Simulation summary

PBEsol+DMFT run on vanadium zinc nitride (V₂ZnN) in P6₃/mmc, #194 finished: electronic specific heat coefficient Cel/T = 9.304 mJ/(mol K²)
r²SCAN run on Nb3Mo2Ir in Cmmm finished: E_above_hull = 11 meV atom⁻¹, atomisation energy per atom = 6.59 eV/atom, electronic density of states at the Fermi level N(EF) = 0.43 per eV per atom, bare Sommerfeld coefficient = 6.00 mJ/(mol K²), density = 11.14 g/cm³, spin-orbit-corrected formation energy per atom = -0.317 eV/atom
r²SCAN run on Y₄Mg₃Ir₂ intermetallic in P2/m, #10 finished: E_above_hull = 42 meV atom⁻¹, atomisation energy per atom = 4.47 eV/atom, electronic density of states at the Fermi level N(EF) = 0.71 per eV per atom, bare Sommerfeld coefficient = 15.12 mJ/(mol K²), density = 5.99 g/cm³, spin-orbit-corrected formation energy per atom = -0.479 eV/atom
r²SCAN run on ZrCrIn₅ intermetallic in P4/mmm, #123 finished: E_above_hull = 77 meV atom⁻¹, atomisation energy per atom = 3.16 eV/atom, electronic density of states at the Fermi level N(EF) = 0.39 per eV per atom, bare Sommerfeld coefficient = 6.37 mJ/(mol K²), density = 7.59 g/cm³
r²SCAN run on Sc2Pt4GaAl in Amm2 finished: E_above_hull = 37 meV atom⁻¹, atomisation energy per atom = 5.81 eV/atom, electronic density of states at the Fermi level N(EF) = 0.50 per eV per atom, bare Sommerfeld coefficient = 9.36 mJ/(mol K²), density = 12.16 g/cm³, spin-orbit-corrected formation energy per atom = -1.126 eV/atom
r²SCAN run on BaCaPd2 in R-3m finished: E_above_hull = 93 meV atom⁻¹, atomisation energy per atom = 3.62 eV/atom, electronic density of states at the Fermi level N(EF) = 0.23 per eV per atom, bare Sommerfeld coefficient = 2.16 mJ/(mol K²), density = 5.82 g/cm³
r²SCAN run on Ca₅Ge₃O in I4/mcm, #140 finished: E_above_hull = 99 meV atom⁻¹, atomisation energy per atom = 3.97 eV/atom, electronic density of states at the Fermi level N(EF) = 0.10 per eV per atom, bare Sommerfeld coefficient = 2.16 mJ/(mol K²), density = 3.28 g/cm³
r²SCAN run on LaIrAuSn₂ intermetallic in P4/nmm, #129 finished: E_above_hull = 0.0 meV atom⁻¹, atomisation energy per atom = 4.92 eV/atom, electronic density of states at the Fermi level N(EF) = 0.49 per eV per atom, bare Sommerfeld coefficient = 5.85 mJ/(mol K²), density = 10.98 g/cm³, spin-orbit-corrected formation energy per atom = -0.713 eV/atom
r2SCAN+rVV10, harmonic run on CaB₂C₂ in I4/mcm, #140 finished: high-to-low edge ratio of the lowest-lying vibrational band gap at the r2SCAN level (1 if no gap opens) = 1.03, zero-point energy (r2SCAN) = 115.0 meV atom⁻¹, phonon entropy at 298 K calculated with r2SCAN = 54.5 J/(mol K)
r2SCAN, harmonic run on ZnCrN2 in Pna21 finished: phonon entropy at 298 K calculated with r2SCAN = 74.0 J/(mol K), max. phonon frequency at q = 0 (r2SCAN, without NAC) = 648 cm-1, softest unstable phonon frequency calculated with the r2SCAN functional (negative, or 0 if there is none) = 0 cm-1, r2SCAN wavenumber of the lowest Γ-point optical phonon (negative when imaginary) = 113 cm-1, phonon DOS centroid (r2SCAN) = 373 cm-1, zero-point energy (r2SCAN) = 69.4 meV atom⁻¹
r2SCAN+U run on Co₅SbO₈ in C2/c, #15 finished: CV,m at 50 K = 31 J/(mol K), CV,m at 100 K = 102 J/(mol K), CV,m at 200 K = 213 J/(mol K), CV,m at 298 K = 270 J/(mol K), CV,m at 600 K = 326 J/(mol K), CV,m at 1000 K = 340 J/(mol K)
PBEsol+DMFT run on titanium selenide (TiSe) in Pnma, #62 finished: electronic specific heat coefficient Cel/T = 3.228 mJ/(mol K²)
PBEsol run on MoGeSi in I4mm, #107 finished: minimum optical phonon frequency ω_min at the Γ point (imaginary modes negative) = 202.1 cm-1, isotropically averaged linear thermal expansion coefficient (TEC) at 300 K = 7.849 10⁻⁶/K, α⊥c(300 K) = 6.931 10⁻⁶/K, c-axis coefficient of thermal expansion (CTE) at 300 K = 9.684 10⁻⁶/K, thermodynamic Grüneisen parameter γth at 300 K = 1.763, heat capacity Cp at 300 K = 67.92 J/(mol K)
PET-MAD, harmonic, at constant volume, on a structure that the potential relaxed and DFT didn't run on niobium silicide (Nb₅Si₂) in P2₁/m, #11 finished: harmonic phonon heat capacity at 298 K calculated with a machine-learned potential = 156.1 J/(mol K)
PBEsol run on GaPSSe3 in P1 finished: minimum optical phonon frequency ω_min at the Γ point (imaginary modes negative) = 53.03 cm-1, orientationally averaged electronic relative permittivity εr,∞ = 7.461, isotropically averaged linear thermal expansion coefficient (TEC) at 300 K = 14.47 10⁻⁶/K, thermodynamic Grüneisen parameter γth at 300 K = 0.581, heat capacity Cp at 300 K = 136.44 J/(mol K), absolute entropy at 298.15 K = 205.74 J/(mol K)
r2SCAN+rVV10 run on Ba2InSnTe5 in Cmc21 finished: E_above_hull = 20 meV atom⁻¹, atomisation energy per atom = 3.70 eV/atom, electronic density of states at the Fermi level N(EF) = 0.30 per eV per atom, bare Sommerfeld coefficient = 6.39 mJ/(mol K²), density = 5.86 g/cm³, spin-orbit-corrected formation energy per atom = -1.127 eV/atom
r²SCAN run on Sc₃Cu₂In intermetallic in P4/mmm, #123 finished: E_above_hull = 21 meV atom⁻¹, atomisation energy per atom = 4.07 eV/atom, electronic density of states at the Fermi level N(EF) = 0.65 per eV per atom, bare Sommerfeld coefficient = 9.24 mJ/(mol K²), density = 5.56 g/cm³
r²SCAN run on sodium protactinium titanium sulfide (Na₂PaTiS₄) in P2/m, #10 finished: E_above_hull = 46 meV atom⁻¹, atomisation energy per atom = 4.81 eV/atom, electronic density of states at the Fermi level N(EF) = 0.04 per eV per atom, bare Sommerfeld coefficient = 0.80 mJ/(mol K²), density = 4.49 g/cm³, spin-orbit-corrected formation energy per atom = -1.687 eV/atom
PBEsol+DMFT run on TaVGa₂ intermetallic in Pm, #6 finished: electronic specific heat coefficient Cel/T = 3.696 mJ/(mol K²)
r²SCAN run on Nb₆FeNi intermetallic in Pm3̄, #200 finished: E_above_hull = 56 meV atom⁻¹, atomisation energy per atom = 6.00 eV/atom, electronic density of states at the Fermi level N(EF) = 0.97 per eV per atom, bare Sommerfeld coefficient = 18.32 mJ/(mol K²), density = 8.47 g/cm³
r²SCAN run on body-centered cubic Ta finished: relative variation of the superconducting energy gap Δ = 27 %, London magnetic penetration depth = 32 nm, coherence length = 47 nm, electronic heat capacity coefficient renormalised by electron-phonon coupling = 5.8 mJ/(K² mol of formula units), N(EF) for both spins = 1.22 per eV per atom, unscreened plasma frequency = 8.9 eV; vs observed: Sommerfeld coefficient 5.9 mJ/(mol K²) (bcc), plasma energy 7.2 eV (295 K, Drude fit)
r²SCAN run on Ce4US5 in I4/m finished: E_above_hull = 12 meV atom⁻¹, atomisation energy per atom = 5.83 eV/atom, electronic density of states at the Fermi level N(EF) = 0.85 per eV per atom, bare Sommerfeld coefficient = 20.0 mJ/(mol K²), density = 6.64 g/cm³, spin-orbit-corrected formation energy per atom = -2.206 eV/atom
PBEsol+DMFT run on copper titanium arsenide (CuTi₂As₃) in P4̄m2, #115, in the unit cell of CuHf₂As₃ finished: electronic specific heat coefficient Cel/T = 10.242 mJ/(mol K²)
PBEsol run on Ru4Al3Ga in Im-3m finished: isotropically averaged linear thermal expansion coefficient (TEC) at 300 K = 8.328 10⁻⁶/K, thermodynamic Grüneisen parameter γth at 300 K = 1.933, heat capacity Cp at 300 K = 186.56 J/(mol K), absolute entropy at 298.15 K = 214.64 J/(mol K)